alpha-quartz GeO$_{2}$, -3% biaxial strain parallel to (0001) by r²SCAN+D3(BJ) => V/N 12.7 Å3/atom [observed: unstrained GeO2 (P3121): volume 13.54 Å³/atom (298 K, diffraction)]
La$_{2}$Ag$_{2}$Ga [C2/m, No. 12] by r2SCAN => mean atoms-in-molecules (AIM) basin volume for La 25.8 Å^3, mean atoms-in-molecules (AIM) basin volume for Ag 27.7 Å^3, mean atoms-in-molecules (AIM) basin volume for Ga 23.3 Å^3
Nb$_{3}$ZnC [Cmcm, No. 63] by r2SCAN => density of electronic states at ε$_{F}$ 0.59 per eV per atom
KNa$_{2}$CrO$_{4}$ [I222, No. 23] by r²SCAN+U => mean atoms-in-molecules (AIM) basin volume for K 19.4 Å^3, mean atoms-in-molecules (AIM) basin volume for Na 9.0 Å^3, mean atoms-in-molecules (AIM) basin volume for Cr 7.7 Å^3, mean atoms-in-molecules (AIM) basin volume for O 18.3 Å^3
Rb2Cd3Sn2S8 [P-1] by r²SCAN+rVV10 => E$_{hull}$ 64 meV/atom, crystal binding energy relative to isolated atoms 3.29 eV/atom, calculated density 4.01 g/cc, formation energy with SOC -0.811 eV/atom
Gd$_{3}$In [Pm-3m, No. 221] by r2SCAN => unscreened free-carrier plasma energy ħω_p 2.97 eV, lowest-energy plasmon 12.46 eV, negative of the ratio of the real to the imaginary part of the permittivity at 633 nm 0.35, solar absorptivity of the opaque material 43 %, fraction of daylight transmitted by a 10-nm-thick film 31 %, average interband ε₂ between 800 and 2500 nm 34
Ni$_{3}$Mn$_{2}$V(PO$_{4}$)$_{6}$ [R3, No. 146] by HSE06 => computed band gap in one spin channel 2.43 eV
ScZr$_{9}$In$_{2}$ [P4/mmm, No. 123] by r2SCAN => mean Bader charge on scandium atoms 1.18 e, mean Bader charge on zirconium atoms 0.20 e, mean Bader charge on indium atoms -1.49 e